With r²SCAN, we obtain for TiMnRhAl (I-4m2) a volume per atom of 14 Å^3/atom. Calculations on Ga2AlN2Sb (P3m1) with vdW-DF-cx yield a volume per atom of 16 Å^3/atom. Calculations on AuInAl (F-43m) with r²SCAN yield a volume per atom of 21 Å^3/atom. Calculations on Mg2CoRhGa3 (Cm) (1 + 1 superlattice) with r²SCAN yield a volume per atom of 16 Å^3/atom. With PET-OMat-S (machine-learned potential), we obtain for fluorite CeO2 (-0.8% biaxial strain in the (001) plane) a volume per atom of 13 Å^3/atom. In experiments on unstrained CeO2 (Fm-3m), the volume is 13.20 Å³/atom (diffraction). With r²SCAN, we obtain for SnGe6C (P3m1) (+2.25% uniaxial strain along [0001]) a volume per atom of 22 Å^3/atom. With r²SCAN, we obtain for Th3Cd2C (P4_132) a volume per atom of 24 Å^3/atom. Calculations on SrSiF (R-3m) with r²SCAN yield a volume per atom of 21 Å^3/atom. Calculations on NpB2Ge (R-3m) with PET-OMat-S (machine-learned potential) yield a volume per atom of 16 Å^3/atom. Calculations on FrGa3I8 (C2/m) with r2SCAN+rVV10 yield a volume per atom of 46 Å^3/atom. Calculations on Ti6N (P-31m) (+1.5% biaxial strain in the (0001) plane) with HSE06 yield a volume per atom of 16 Å^3/atom. Calculations on ScZrSnN (P63mc) with MACE-MPA-0 (machine-learned potential) yield a volume per atom of 17 Å^3/atom. With HSE06, we obtain for SrLaAgSe3 (C2/m) (-1.5% biaxial strain in the (010) plane) a volume per atom of 28 Å^3/atom. Calculations on Cu2InBSe4 (I-4) with PBEsol+D3 yield a volume per atom of 20 Å^3/atom. Calculations on WCo2Ni (P4/mmm) with GGA-PBEsol yield a volume per atom of 11 Å^3/atom. Calculations on Na2AgCuBr6 (P1) with r2SCAN+rVV10 yield a volume per atom of 26 Å^3/atom.